First-principles data

With DFT (PBEsol), we obtain for a (001) film of Bi2 Ga1 In6 (around 8 Å in thickness, indices relative to the ordered structure's axes, outermost In exchanged for Hg) (remark: doubtful) a DOS near E_F (about ±0.2 eV) of 0.491 states/eV per atom. Calculations on Ni2Sn3 in P63/mmc with HSEsol yield a DOS near E_F (about ±0.2 eV) of 0.261 states/eV per atom. Calculations on Mo3 Pt2 W3 in #115 with optPBE-vdW yield a DOS near E_F (about ±0.2 eV) of 0.848 states/eV per atom. With r2SCAN meta-GGA, we obtain for K1 Nb2 O6 Y1 in #121 a DOS near E_F (about ±0.2 eV) of 0.380 states/eV per atom. Measurements on unstrained Mn2AlB2 (Cmmm) find an ordered moment of 0.71 μB (for Mn, 1.6 K, neutron powder diffraction). Calculations on manganese aluminum boride MAB phase (-2% axial strain in the [100] direction) with r2SCAN meta-GGA yield a DOS near E_F (about ±0.2 eV) of 0.309 states/eV per atom, a spin polarisation of the electronic states near the Fermi level of 71.57 %, a highest spin magnetic moment among all atomic sites of 0.542 μ_B, an E_strain of 4.378 meV/atom and a stress along the uniaxial loading direction (positive for tension) of -8.239 GPa. Calculations on Ge1 Nb1 O4 in #82 with HSE06 hybrid DFT yield a DOS near E_F (about ±0.2 eV) of 0.388 states/eV per atom. Calculations on Al1 Ta1 Zn2 in #123 with HISS+SOC yield a DOS near E_F (about ±0.2 eV) of 0.169 states/eV per atom. With DFT (PBEsol), we obtain for cubic perovskite LaNiO3 a DOS near E_F (about ±0.2 eV) of 0.303 states/eV per atom and an energy difference ΔE with respect to the R-3c phase of 17.24 meV/atom. With OFR2, we obtain for As2 Cu3 La1 in #164 (with the lattice vectors of LaCu3P2) a DOS near E_F (about ±0.2 eV) of 0.090 states/eV per atom. With DFT (PBEsol), we obtain for Ba1 Sr1 in #194 a DOS near E_F (about ±0.2 eV) of 1.343 states/eV per atom, an unscreened plasma energy averaged over polarisation directions of 1.977 eV, an in-plane Drude plasma frequency of 1.869 eV, an unscreened plasma frequency along c of 2.177 eV, a direction-averaged ρλ of 36.38 10⁻¹⁶ Ω m² and an in-plane ρλ product of 42.04 10⁻¹⁶ Ω m². In experiments on Al3 Ni2 (P-3m1), the Young's modulus is 224 GPa. With DFT (PBEsol), we obtain for Al3 Ni2 in #194 a DOS near E_F (about ±0.2 eV) of 0.462 states/eV per atom, a VRH shear modulus G of 33.30 GPa, a VRH-averaged elastic modulus E of 91.69 GPa, a second-order elastic constant C11 of 159.5 GPa, a second-order elastic constant C12 of 102.3 GPa and a second-order elastic constant C13 of 107.6 GPa. With HSE06+D3(BJ), we obtain for Mo1 Re1 S3 Te1 in #156 (under an applied pressure of 6 GPa) a DOS near E_F (about ±0.2 eV) of 0.259 states/eV per atom.